Simulation summary

We ran r2SCAN meta-GGA on AgCr4SnSe8 (F-43m) and found that its bulk elastic modulus is 67 GPa.

We ran PBEsol+DMFT on Ni4Co3 (R3, no. 146) ([1-100], [0001] shear strain component = +3%) and found that its long-time d-shell moment in the paramagnet (maximum over sites) is 0.984 μB, its largest unscreened (instantaneous) d-shell local moment is 1.664 μB and its quasiparticle mass enhancement is 2.385.

When Ag2Cu2F7 (C2/m) is calculated with r2SCAN meta-GGA, the nearest-neighbour Cu–F distance is 1.85 Å and the nearest-neighbour Ag–F distance is 2.21 Å.

We ran HSE06 hybrid DFT on Si vacancy in 3C-SiC (F-43m) and found that its (2+/+) double donor level above the valence band is 1.39 eV and its (2+/+) double donor level below the conduction band is 0.84 eV.

When ZnRu3La3 (P21/m, no. 11) is calculated with r2SCAN meta-GGA, the La 5d PDOS at E_F (states/eV/La atom) is 0.39, the La 4f PDOS at E_F (states/eV/La atom) is 0.055, the Ru 4d PDOS at E_F (states/eV/Ru atom) is 0.72 and the Zn 3d PDOS at E_F (states/eV/Zn atom) is 0.018.

We ran r2SCAN meta-GGA on SnIn2Mg3 (Cmmm, no. 65) and found that its (ρλ)_max (worst transport axis) is 10.4 ×10⁻¹⁶ Ω m².

When CuAg2BrCl2 (Cmc21, no. 36) is calculated with r²SCAN+rVV10 shifted to the HSE06 gap, the n_a(589 nm) is 2.15, the real part of the refractive index for E ∥ b at 589 nm is 2.19 and the index of refraction along c at a wavelength of 589 nm is 2.36.

We ran HSE06 hybrid DFT on KHoS2 (R-3m) (remark: 4f levels left out) and found that its theoretical lowest direct bandgap is 4.03 eV.

We ran r2SCAN meta-GGA on CuBiS3 (Pnma, no. 62) and found that its electron effective mass along [010] is 0.11 m0, its conduction-band effective mass along a is 2.7 m0 and its electron effective mass m_e* along the c direction is 2.9 m0.

In the lab, AlSb (F-43m) shows a volume of 28.86 Å³/atom (diffraction). When NaCl-type aluminium antimonide (NSP calculation) is calculated with r²SCAN+rVV10, the V/N is 23 A^3/atom.

When CsSnF3 (cesium trifluorostannate) (Pnma, no. 62) is calculated with HSE06 hybrid DFT, the theoretical lowest direct bandgap is 4.74 eV, the theoretical band gap in the presence of spin-orbit coupling is 4.70 eV and the theoretical direct gap E_g,dir with spin-orbit coupling included is 4.72 eV.

We ran GGA-PBEsol on FeN4 (iron tetranitride) (P-1, no. 2) (-1% isotropic strain within the (001) plane) and found that its lowest zone-center optical phonon frequency (negative if imaginary) is 348.2 1/cm.

When ZrInSn2 (P4/mmm) is calculated with r2SCAN meta-GGA, the interband part of Im ε(ω) at a photon energy of 0.5 eV is 70, the interband part of Im ε(ω) at a photon energy of 0.75 eV is 47, the interband part of Im ε(ω) at a photon energy of 1 eV is 36, the interband part of Im ε(ω) at a photon energy of 1.25 eV is 37, the interband part of Im ε(ω) at a photon energy of 1.5 eV is 44 and the interband part of Im ε(ω) at a photon energy of 2 eV is 28.

When Er2LaK3Se6 (C2/m, no. 12) is calculated with r²SCAN+rVV10, the hole effective mass along the a axis is 0.59 m0, the b-axis hole effective mass is 0.60 m0 and the m_h* (⊥ ab plane) is 3.2 m0.

We ran r2SCAN meta-GGA on ZnRhNiBa (R3m, no. 160) and found that its average interband ε₂ between 800 and 2500 nm is 20.

We ran r2SCAN meta-GGA on Al3CuSe5 (P1, no. 1) and found that its high-frequency dielectric constant ε_∞ is 6.11, its ε_ion is 2.29, its refractive index n is 2.47, its optical birefringence is 0.028, its below-gap reflectance is 0.180 and its electronic polarizability is 31.7 Å³ per formula unit.

When GaPt9Ti2 (P4/mmm, no. 123) is calculated with r2SCAN meta-GGA, the nearest-neighbour Ti–Pt distance is 2.71 Å, the nearest-neighbour Pt–Pt distance is 2.75 Å and the nearest-neighbour Pt–Ga distance is 2.77 Å.

When ordered LaMg0.5Zn1.5Ge2 (P-4m2, no. 115) is calculated with r2SCAN meta-GGA, the V_zz(La) is 3.22 ×10²¹ V/m², the asymmetry parameter of the electric field gradient at La is 0.24, the La NQCC (absolute value) is 16.0 MHz, the highest nuclear quadrupole resonance frequency of lanthanum is 3.41 MHz, the V_zz(Mg) is -0.72 ×10²¹ V/m² and the asymmetry parameter of the electric field gradient at Mg is 0.00.

We ran r2SCAN meta-GGA on BaLa2IrO6(O2) (P2/m) and found that its 5p orbital population per Ba atom (occupied states) is 5.9, its barium 5p band centre (filled states only, valence band top at zero) is -11.19 eV, its 5d orbital population per La atom (occupied states) is 1.1, its lanthanum 5d band centre (filled states only, valence band top at zero) is -3.32 eV, its 4f orbital population per La atom (occupied states) is 0.2 and its lanthanum 4f band centre (filled states only, valence band top at zero) is -2.24 eV.

We ran r2SCAN meta-GGA on EuLiPS4 (I41/acd, no. 142) and found that its V_zz(Li) is -0.019 ×10²¹ V/m², its asymmetry parameter of the electric field gradient at Li is 0.26, its Li NQCC (absolute value) is 0.019 MHz, its highest nuclear quadrupole resonance frequency of lithium is 0.009 MHz, its V_zz(P) is 0.44 ×10²¹ V/m² and its asymmetry parameter of the electric field gradient at P is 0.76.

We ran r2SCAN meta-GGA on BiIr4La2Sb3 (P-4m2, no. 115) and found that its La 5d PDOS at E_F (states/eV/La atom) is 0.67, its La 4f PDOS at E_F (states/eV/La atom) is 0.12, its Ir 5d PDOS at E_F (states/eV/Ir atom) is 0.53, its Bi 6s PDOS at E_F (states/eV/Bi atom) is 0.064, its Bi 6p PDOS at E_F (states/eV/Bi atom) is 0.20 and its Sb 5s PDOS at E_F (states/eV/Sb atom) is 0.037.

We ran SevenNet-0 (machine-learned potential) on ZnSr3N (Pm-3m, no. 221) and found that its longitudinal sound velocity v_l (polycrystalline) is 4.122 km/s, its transverse sound velocity v_t of the polycrystalline aggregate is 2.311 km/s and its Debye temperature from elastic constants is 246.7 K.

When Sr2YCu2CoO7 (Ima2) is calculated with r²SCAN+U and HSE06, the elastic constant C11 is 191 GPa, the elastic constant C12 is 76.1 GPa, the elastic constant C13 is 70.5 GPa, the elastic constant C22 is 244 GPa, the elastic constant C23 is 89.9 GPa and the elastic constant C33 is 262 GPa.

When Li5TaO5 (C2/c) is calculated with r2SCAN meta-GGA, the wavenumber of the most intense infrared band is 654 1/cm, the highest infrared intensity among the vibrational modes is 876 km/mol, the IR intensity summed over all modes is 6698 km/mol and the maximum polar-mode LO frequency ω_LO is 845 1/cm.